Simulation summary

## Zr5CuSb3 (space group P63/mcm, no. 193), hafnium-on-zirconium substitution (8-fold site), 1 in 20
DFT-r2SCAN results
lattice constant a: 8.610 Å
lattice constant c: 5.814 Å
mean distance from the doped site to its 8 nearest neighbours: 3.002 Å
change in volume per atom: -0.166 %

## magnesium germanium phosphide (space group R3m, no. 160)
DFT-r2SCAN results
lattice constant a: 3.964 Å
lattice constant c: 19.81 Å
density: 2.937 g/cm³
mean distance to the nearest neighbour: 2.336 Å
mean distance from Mg to its 4 nearest neighbours: 2.473 Å
measured: MgGeP2 (sphalerite, F-43m): density 2.92 g/cm³ (298 K, X-ray)

## In3GaSb4 (space group I-42m), B substituting for Ga, 1 in 4
DFT-r2SCAN results
lattice constant a: 6.405 Å
lattice constant c: 12.71 Å
mean distance from the doped site to its 4 nearest neighbours: 2.363 Å
change in volume per atom: -2.699 %

## SrNiAuCd (space group R3m, no. 160), +1.5% biaxial strain in the (11-20) plane
DFT-r2SCAN results
lattice constant a: 4.576 Å
lattice constant c: 15.98 Å
density: 7.952 g/cm³
mean distance to the nearest neighbour: 2.726 Å
shortest distance from Sr to its first shell of neighbours: 2.962 Å
longest distance from Sr to its first shell of neighbours: 3.609 Å

## 3R-tungsten disulfide (space group R3m, no. 160)
r2SCAN+D3(BJ) results
lattice constant a: 3.171 Å
lattice constant c: 18.56 Å
density: 7.645 g/cm³
mean distance to the nearest neighbour: 2.405 Å
shortest distance from S to its first shell of neighbours: 2.405 Å
longest distance from S to its first shell of neighbours: 2.405 Å
measured: a = 3.158, c = 18.49 Å (3R), density 7.73 g/cm³ (3R)

## nickel carbodiimide (space group P-6m2, no. 187), at 8 GPa
DFT-PBEsol results
lattice constant a: 2.946 Å
lattice constant c: 9.117 Å
density: 4.785 g/cm³
mean distance to the nearest neighbour: 1.427 Å
shortest distance from C to its first shell of neighbours: 1.238 Å
longest distance from C to its first shell of neighbours: 1.238 Å

## ZrCoGe (space group P4/nmm, no. 129)
DFT-r2SCAN results
lattice constant a: 3.814 Å
lattice constant c: 6.428 Å
density: 7.913 g/cm³
mean distance to the nearest neighbour: 2.525 Å
shortest distance between two atoms: 2.406 Å

## GdB6 (space group Pm-3m)
PBE+D3 results
lattice constant a: 4.079 Å
measured: a = 4.111 Å (cubic)

## Ni2ZrAl (space group Fm-3m)
PBE0 results
lattice constant a: 6.082 Å
measured: a = 6.12 Å

## FeV2S6 (space group C2/m, no. 12), -1% uniaxial strain along [010]
r2SCAN+D3(BJ) results
lattice constant a: 14.86 Å
lattice constant b: 3.150 Å
lattice constant c: 6.904 Å
density: 3.848 g/cm³
mean distance to the nearest neighbour: 2.252 Å
shortest distance from V to its first shell of neighbours: 2.179 Å

## α-yttrium fluorosulfide (space group P4/nmm, no. 129), tellurium-on-sulfur substitution, 1 in 8
DFT-HSE06 results
lattice constant a: 3.805 Å
lattice constant c: 6.936 Å
mean distance from the doped site to its 13 nearest neighbours: 3.151 Å
change in volume per atom: 3.710 %

## Ca2RhNi3Sb4 (space group C222), Pd substituting for Ni (4-fold site), 1 in 9
DFT-r2SCAN results
remark: doubtful: the k-mesh, or the interpolation on it, may be too coarse
lattice constant a: 6.303 Å
lattice constant b: 6.351 Å

## MgPbSSe (space group P-6m2, no. 187)
DFT-HSE06 results
lattice constant a: 3.950 Å
lattice constant c: 13.90 Å
density: 6.056 g/cm³
mean distance to the nearest neighbour: 2.818 Å
shortest distance between two atoms: 2.737 Å

## tellurium disulfide (space group C2, no. 5), bismuth-on-sulfur substitution, 1 in 16
r2SCAN+D3(BJ) results
lattice constant a: 7.946 Å
lattice constant b: 4.177 Å
lattice constant c: 4.970 Å
mean distance from the doped site to its nearest neighbour: 2.605 Å
change in volume per atom: 1.511 %

## SrLa2S2F4 (space group I4/mmm, no. 139), arsenic-on-sulfur substitution, 1 in 8
DFT-HSE06 results
lattice constant a: 4.065 Å
lattice constant c: 19.91 Å
mean distance from the doped site to its 9 nearest neighbours: 3.100 Å
change in volume per atom: 1.139 %

## LuCuO3 (space group Pnma)
DFT-HSE06 results
lattice constant a: 6.233 Å
lattice constant b: 6.821 Å
lattice constant c: 5.167 Å
density: 8.663 g/cm³
mean distance to the nearest neighbour: 1.906 Å
shortest distance between two atoms: 1.808 Å

## BaMg2S3 (space group Immm, no. 71)
DFT-HSE06 results
lattice constant a: 4.089 Å
lattice constant b: 5.198 Å
lattice constant c: 12.96 Å
density: 3.400 g/cm³
mean distance to the nearest neighbour: 2.614 Å

## YAsTe (space group Pnma)
DFT-r2SCAN results
lattice constant a: 18.40 Å
lattice constant b: 4.052 Å
lattice constant c: 4.130 Å
density: 6.286 g/cm³
mean distance to the nearest neighbour: 2.897 Å
shortest distance from Y to its first shell of neighbours: 3.017 Å

## Sc2ZnGa (space group Fm-3m, no. 225)
DFT-r2SCAN results
lattice constant a: 6.661 Å
density: 5.057 g/cm³
mean distance to the nearest neighbour: 2.884 Å
shortest distance between two atoms: 2.884 Å

## chromite (FeCr2O4)
r2SCAN+D4 results
lattice constant a: 8.326 Å
measured: a = 8.36 Å (chromite, spinel, natural chromite at 0% Al2O3)

## NaLiBe2As2 (space group P-3m1, no. 164)
DFT-PBEsol results
lattice constant a: 3.794 Å
lattice constant c: 8.089 Å
density: 3.257 g/cm³
mean distance to the nearest neighbour: 2.447 Å

## BaAu2O4 (space group I41/a, no. 88), +2.4% uniaxial strain along [001]
DFT-r2SCAN results
lattice constant a: 6.407 Å
lattice constant c: 10.52 Å
density: 9.159 g/cm³
mean distance to the nearest neighbour: 2.119 Å
shortest distance from Ba to its first shell of neighbours: 2.746 Å
longest distance from Ba to its first shell of neighbours: 2.801 Å
measured: unstrained BaAu2O4 (I41/a): a = 6.43, c = 10.251 Å (diffraction)

## Ta3WO6 (space group R3), Ti substituting for Ta (site 3 of 3), 1 in 12
DFT-r2SCAN results
lattice constant a: 4.855 Å
lattice constant c: 16.56 Å
mean distance from the doped site to its 6 nearest neighbours: 2.045 Å
change in volume per atom: 0.123 %

## lanthanum copper oxytelluride (space group P4/nmm, no. 129)
DFT-HSE06 results
lattice constant a: 4.175 Å
lattice constant c: 9.433 Å
density: 6.989 g/cm³
mean distance to the nearest neighbour: 2.530 Å
measured: a = 4.181, c = 9.342 Å (Rietveld refinement of powder diffraction)